DFT results

* Sr2PrSbO6 (Fm-3m): r2SCAN (remark: 4f moments left out) magnetization M 0.00 μ_B/atom
* CaMnSe2 (#166): r2SCAN magnetization M 0.00 μ_B/atom
* EuZn2Ge2 (I4/mmm): r2SCAN magnetization M 1.40 μ_B/atom [measured: saturation moment per atom = 1.32 μB (powder, in a saturating field, 2 K, magnetization at 5.5 T)]
* Mg2Sc2Te5 (#160): r2SCAN+rVV10 magnetization M 0.00 μ_B/atom
* MnSbO4 (#65): r2SCAN+U+rVV10 magnetization M 0.00 μ_B/atom
* Sr2Bi2O7 (#74): HSE06 magnetization M 0.00 μ_B/atom
* Li2CaUF8 (#82): r2SCAN+U magnetization M 0.17 μ_B/atom
* Rb3Pu2Br8 (#12): r2SCAN+U magnetization M 0.85 μ_B/atom